Simulation summary

[r²SCAN] Bi4 La1 Rh6 (P-6m2) (remark: metallic, and in good metals electrons carry most of the heat): bulk/shear modulus ratio = 4.92, compressional wave velocity = 3.83 km/s, shear wave velocity = 1.53 km/s, Debye sound velocity vD = 1.73 km/s, Debye temperature TD = 190 K, minimum lattice thermal conductivity = 0.52 W/m-K
[r²SCAN] N4 Nb2 Y1 (Cmcm) (remark: metallic, and in good metals electrons carry most of the heat): bulk/shear modulus ratio = 1.65, compressional wave velocity = 8.29 km/s, shear wave velocity = 4.80 km/s, Debye sound velocity vD = 5.33 km/s, Debye temperature TD = 698 K, minimum lattice thermal conductivity = 1.9 W/m-K
[r²SCAN] Mg2Rh3O8 (C2/m): bulk/shear modulus ratio = 2.78, compressional wave velocity = 6.00 km/s, shear wave velocity = 2.96 km/s, Debye sound velocity vD = 3.32 km/s, Debye temperature TD = 442 K, minimum lattice thermal conductivity = 1.3 W/m-K
[r²SCAN] Pb2ZrTiO6 (Cm): bulk/shear modulus ratio = 2.97, compressional wave velocity = 4.66 km/s, shear wave velocity = 2.25 km/s, Debye sound velocity vD = 2.52 km/s, Debye temperature TD = 313 K, minimum lattice thermal conductivity = 0.88 W/m-K
[r²SCAN] Ag7 La1 Zn5 (Imm2) (remark: metallic, and in good metals electrons carry most of the heat): bulk/shear modulus ratio = 3.74, compressional wave velocity = 3.76 km/s, shear wave velocity = 1.67 km/s, Debye sound velocity vD = 1.89 km/s, Debye temperature TD = 216 K, minimum lattice thermal conductivity = 0.59 W/m-K
[r²SCAN] SrMgGa (C2/m) (remark: metallic, and in good metals electrons carry most of the heat): bulk/shear modulus ratio = 1.61, compressional wave velocity = 4.00 km/s, shear wave velocity = 2.33 km/s, Debye sound velocity vD = 2.59 km/s, Debye temperature TD = 254 K, minimum lattice thermal conductivity = 0.52 W/m-K
[r²SCAN] Ni1 S2 Sr1 (P4/nmm): bulk/shear modulus ratio = 2.15, compressional wave velocity = 4.68 km/s, shear wave velocity = 2.51 km/s, Debye sound velocity vD = 2.80 km/s, Debye temperature TD = 306 K, minimum lattice thermal conductivity = 0.73 W/m-K
[r2SCAN+rVV10] Ba2CaSb2 (P21/c): bulk/shear modulus ratio = 2.42, compressional wave velocity = 3.14 km/s, shear wave velocity = 1.62 km/s, Debye sound velocity vD = 1.82 km/s, Debye temperature TD = 156 K, minimum lattice thermal conductivity = 0.30 W/m-K
[r²SCAN] Al3 Li1 N4 Sr1 (P-1): bulk/shear modulus ratio = 1.41, compressional wave velocity = 8.53 km/s, shear wave velocity = 5.15 km/s, Debye sound velocity vD = 5.69 km/s, Debye temperature TD = 751 K, minimum lattice thermal conductivity = 2.1 W/m-K
[r²SCAN] Ge3 Mg2 O8 (C2/m): bulk/shear modulus ratio = 2.50, compressional wave velocity = 7.13 km/s, shear wave velocity = 3.64 km/s, Debye sound velocity vD = 4.08 km/s, Debye temperature TD = 558 K, minimum lattice thermal conductivity = 1.7 W/m-K
[r²SCAN] Al1 Ge6 Si1 Ti4 (I-4m2) (remark: metallic, and in good metals electrons carry most of the heat): bulk/shear modulus ratio = 1.33, compressional wave velocity = 6.37 km/s, shear wave velocity = 3.90 km/s, Debye sound velocity vD = 4.31 km/s, Debye temperature TD = 512 K, minimum lattice thermal conductivity = 1.3 W/m-K
[r2SCAN+rVV10] Ga2 Nb2 S6 Ta1 (R32) (remark: metallic, and in good metals electrons carry most of the heat): bulk/shear modulus ratio = 1.35, compressional wave velocity = 3.90 km/s, shear wave velocity = 2.38 km/s, Debye sound velocity vD = 2.63 km/s, Debye temperature TD = 286 K, minimum lattice thermal conductivity = 0.64 W/m-K
[r²SCAN] Ba3 Cl2 Dy2 O5 (I4/mmm): bulk/shear modulus ratio = 2.11, compressional wave velocity = 4.44 km/s, shear wave velocity = 2.39 km/s, Debye sound velocity vD = 2.67 km/s, Debye temperature TD = 292 K, minimum lattice thermal conductivity = 0.69 W/m-K
[r²SCAN] Au1 Ga1 In1 Zr1 (Pmmm) (remark: metallic, and in good metals electrons carry most of the heat): bulk/shear modulus ratio = 2.29, compressional wave velocity = 4.22 km/s, shear wave velocity = 2.22 km/s, Debye sound velocity vD = 2.48 km/s, Debye temperature TD = 277 K, minimum lattice thermal conductivity = 0.67 W/m-K
[r²SCAN] Cu4 Ga3 La2 Si1 (P-4m2) (remark: metallic, and in good metals electrons carry most of the heat): bulk/shear modulus ratio = 2.21, compressional wave velocity = 4.67 km/s, shear wave velocity = 2.48 km/s, Debye sound velocity vD = 2.77 km/s, Debye temperature TD = 315 K, minimum lattice thermal conductivity = 0.78 W/m-K
[r²SCAN] Ge4 Ir1 Ru3 Y2 (P-4m2) (remark: metallic, and in good metals electrons carry most of the heat): bulk/shear modulus ratio = 2.04, compressional wave velocity = 5.24 km/s, shear wave velocity = 2.85 km/s, Debye sound velocity vD = 3.18 km/s, Debye temperature TD = 364 K, minimum lattice thermal conductivity = 0.90 W/m-K
[r²SCAN] Cu1 Ge4 O12 Y2 (P-1): bulk/shear modulus ratio = 2.35, compressional wave velocity = 5.77 km/s, shear wave velocity = 3.01 km/s, Debye sound velocity vD = 3.36 km/s, Debye temperature TD = 423 K, minimum lattice thermal conductivity = 1.2 W/m-K
[r²SCAN] Al1 Nb1 O4 (C2/m): bulk/shear modulus ratio = 2.61, compressional wave velocity = 8.21 km/s, shear wave velocity = 4.13 km/s, Debye sound velocity vD = 4.63 km/s, Debye temperature TD = 607 K, minimum lattice thermal conductivity = 1.8 W/m-K
[r2SCAN+U] F6 Na1 Rb2 V1 (R-3m): bulk/shear modulus ratio = 1.76, compressional wave velocity = 4.61 km/s, shear wave velocity = 2.62 km/s, Debye sound velocity vD = 2.92 km/s, Debye temperature TD = 352 K, minimum lattice thermal conductivity = 0.90 W/m-K
[r2SCAN+U] Co2 O6 Te1 (P42/mnm): bulk/shear modulus ratio = 1.98, compressional wave velocity = 7.87 km/s, shear wave velocity = 4.32 km/s, Debye sound velocity vD = 4.82 km/s, Debye temperature TD = 675 K, minimum lattice thermal conductivity = 2.0 W/m-K
[r²SCAN] Al1 Nb6 Ru1 (Pm-3) (remark: metallic, and in good metals electrons carry most of the heat): bulk/shear modulus ratio = 2.28, compressional wave velocity = 6.08 km/s, shear wave velocity = 3.20 km/s, Debye sound velocity vD = 3.58 km/s, Debye temperature TD = 413 K, minimum lattice thermal conductivity = 1.0 W/m-K
[r2SCAN+U+rVV10] Rb2VBr2Cl4 (I4/mmm): bulk/shear modulus ratio = 2.31, compressional wave velocity = 2.88 km/s, shear wave velocity = 1.51 km/s, Debye sound velocity vD = 1.69 km/s, Debye temperature TD = 166 K, minimum lattice thermal conductivity = 0.36 W/m-K
[r2SCAN+rVV10] Cu1 In2 Te4 (C2/m) (remark: metallic, and in good metals electrons carry most of the heat): bulk/shear modulus ratio = 1.85, compressional wave velocity = 2.82 km/s, shear wave velocity = 1.58 km/s, Debye sound velocity vD = 1.76 km/s, Debye temperature TD = 169 K, minimum lattice thermal conductivity = 0.35 W/m-K
[r²SCAN] BaLaAgO3 (P21/m): bulk/shear modulus ratio = 4.60, compressional wave velocity = 4.15 km/s, shear wave velocity = 1.70 km/s, Debye sound velocity vD = 1.93 km/s, Debye temperature TD = 210 K, minimum lattice thermal conductivity = 0.56 W/m-K
[r²SCAN] Ni1 Y2 (C2/m) (remark: metallic, and in good metals electrons carry most of the heat): bulk/shear modulus ratio = 2.05, compressional wave velocity = 4.02 km/s, shear wave velocity = 2.18 km/s, Debye sound velocity vD = 2.44 km/s, Debye temperature TD = 250 K, minimum lattice thermal conductivity = 0.55 W/m-K
[r2SCAN+rVV10] C6H10N4O4 (P-1): bulk/shear modulus ratio = 2.07, compressional wave velocity = 4.21 km/s, shear wave velocity = 2.28 km/s, Debye sound velocity vD = 2.55 km/s, Debye temperature TD = 372 K, minimum lattice thermal conductivity = 1.2 W/m-K
[r2SCAN+U] Ni2VO3(PO4) (Cm): bulk/shear modulus ratio = 2.28, compressional wave velocity = 7.13 km/s, shear wave velocity = 3.75 km/s, Debye sound velocity vD = 4.19 km/s, Debye temperature TD = 560 K, minimum lattice thermal conductivity = 1.6 W/m-K
[r²SCAN] Ge1 Mn3 Ta2 (P63/mmc) (remark: metallic, and in good metals electrons carry most of the heat): bulk/shear modulus ratio = 1.52, compressional wave velocity = 5.34 km/s, shear wave velocity = 3.16 km/s, Debye sound velocity vD = 3.50 km/s, Debye temperature TD = 433 K, minimum lattice thermal conductivity = 1.1 W/m-K
[r²SCAN] Pd2 Si1 Zn3 (Fd-3m) (remark: metallic, and in good metals electrons carry most of the heat): bulk/shear modulus ratio = 2.95, compressional wave velocity = 4.92 km/s, shear wave velocity = 2.38 km/s, Debye sound velocity vD = 2.68 km/s, Debye temperature TD = 326 K, minimum lattice thermal conductivity = 0.90 W/m-K
[r²SCAN] Ca1 O4 S1 (Pmn21): bulk/shear modulus ratio = 2.17, compressional wave velocity = 5.78 km/s, shear wave velocity = 3.09 km/s, Debye sound velocity vD = 3.45 km/s, Debye temperature TD = 439 K, minimum lattice thermal conductivity = 1.2 W/m-K; vs measured: Ca1 O4 S1 (Cmcm): longitudinal speed of sound 5.63 km/s (from the bulk and shear moduli); Ca1 O4 S1 (anhydrite, Cmcm): transverse speed of sound 3.4 km/s
[r2SCAN+rVV10] Ac1 Cl3 (P63/m): bulk/shear modulus ratio = 1.92, compressional wave velocity = 3.37 km/s, shear wave velocity = 1.87 km/s, Debye sound velocity vD = 2.08 km/s, Debye temperature TD = 202 K, minimum lattice thermal conductivity = 0.42 W/m-K
[r²SCAN] Au2 Sn4 Sr3 (C2/m) (remark: metallic, and in good metals electrons carry most of the heat): bulk/shear modulus ratio = 1.90, compressional wave velocity = 3.40 km/s, shear wave velocity = 1.89 km/s, Debye sound velocity vD = 2.11 km/s, Debye temperature TD = 205 K, minimum lattice thermal conductivity = 0.43 W/m-K